Computed values

DFT-PBEsol predicts that TiNb2 (P-3m1) has an elastic constant C13 of 122.8 GPa, an elastic constant C33 of 232.9 GPa, an elastic constant C44 of 46.28 GPa, a Drude plasma energy (mean over directions) of 5.142 eV, a Drude plasma energy (in the basal plane) of 4.725 eV and a Drude plasma energy (along c) of 5.887 eV.
DFT (r2SCAN) gives rubidium peroxide (P6_3/mmc, no. 194) a bulk modulus of 29 GPa.
DFT-PBEsol gives TaTi2 (P6/mmm, no. 191) a density of 9.05 g/cm³ and a states at Fermi level of 1.29 per eV per atom.
r2SCAN+rVV10 predicts that KInTe2 (I4/mcm) (gap: own, wavelength: 589, thickness: 500) has a calculated height of the onset of absorption above the band gap of 0.75 eV, a calculated Kane energy of the transition across the least direct gap of 0.00 eV, a spread of the onset of absorption between polarisations of 0.18 eV, an absorption coefficient at 589 nm of 1.65 per μm, a limiting solar efficiency of a film 500 nm thick of 12.3 % and a refractive index at 589 nm of 3.43.
HSE03 predicts that lead sulfide (P4_2/mmc, no. 131) has a calculated band gap of 0.00 eV. As measured, PbS (Fm-3m) has a band gap of 0.41 eV (bulk).
r2SCAN with independent particles and HSE06's gap, at 589 nm predicts that AlInSiO4 (Pna2_1, no. 33) has a birefringence at 589 nm, if that lies below the direct gap of 0.290 and a refractive index at 589 nm, if that lies below the direct gap of 2.01.
PET-OMAD-S (machine-learned potential) gives LuRu2Si2 (I4/mmm) a volume of 15.9 Å³ per atom. Experiment gives it a volume of 16.11 Å³/atom (diffraction).
r2SCAN+U fit to orders, Monte Carlo gives CoLiF4 (P2_1/c, no. 14) (transition: Néel) a Néel temperature by the fit to orders of 119 K. Experiment gives it a Néel temperature of 150 K (by neutron diffraction, on a powder).
hybrid DFT (HSE06) predicts that MgGaF3 (R3m) has a calculated band gap of 4.67 eV.
DFT (r2SCAN) predicts that γ-MoC (P-6m2) (at 5 GPa) has a resistivity from phonons at 300 K (in the basal plane) of 7.370 μΩ cm, a resistivity from phonons at 300 K (along c) of 9.437 μΩ cm, an electron-phonon coupling constant λ of 0.178 and an electrons' mean free path at 300 K of 23.78 nm. In experiments on MoC (hexagonal) at ambient pressure, the resistivity is 50 μΩ cm. In experiments on MoC (phase not stated) at ambient pressure, the electron–phonon coupling constant is 0.67.
DFT (r2SCAN) predicts that TcCl2F2 (P-421m) has a density of 3.64 g/cm³, an energy above competing phases of 24 meV/atom and a cohesive energy of 3.78 eV/atom.
DFT (r2SCAN) predicts that BiKF4 (R-3m, no. 166) has an energy of formation of -2.76 eV per atom.